DFT results

Compound	Symmetry	System	Theory	Remark	V/N [A^3/atom]	experiment
SbTe3Se2	Pm	-	PET-OMAD-S (machine-learned potential)	-	28.1	-
Al₂SSe₂	I4₁md, No. 109	-3.6% uniaxial deformation along [110]	SevenNet-0 (machine-learned potential)	-	27.7	-
Mg₃MoN₄	Pmn2₁, No. 31	-	DFT (r2SCAN)	-	12.8	-
Eu2ZnNiO6	P21/c	-	r2SCAN+U	-	11.0	-
YZr₂NiCu₂Al₃	Amm2, No. 38	-	DFT (r2SCAN)	-	17.0	-
Si₁₃C	Imm2, No. 44	-	PET-OMAD-S (machine-learned potential)	-	18.3	-
Hg3ZnTe4	Amm2	at 4 GPa	hybrid DFT (HSE06)	-	31.2	-
BaFeRhO₆	P312, No. 149	under 1.5 GPa pressure	DFT (PBEsol)	doubtful	13.5	-
ordered Rb₀.₅Li₀.₅Br	Immm, No. 71	-	DFT (r2SCAN)	-	31.5	Rb0.5Li0.5Br (Cmcm): volume = 31.56 Å³/atom (diffraction)
Cr₂FeIr₉	P4/mmm, No. 123	-	DFT (r2SCAN)	-	13.8	-
NaLaNiWO6	P21/m	-	r2SCAN+U	-	11.9	-
AgAl₃	P4/nmm, No. 129	-	DFT (PBEsol)	-	16.2	-
ZrP₂S₇	Fddd, No. 70	-	r2SCAN+rVV10	-	23.9	-
CuHg₂GaTe₂S₂	C2, No. 5	-	DFT (r2SCAN)	-	26.4	-
C₁₄H₁₂F₄Br₂N₂	P2₁/c, No. 14	-	HSE06+D3	doubtful: two programs disagree under rVV10	11.3	-
CaPd6Ag5	Immm	-	DFT (r2SCAN)	-	16.6	-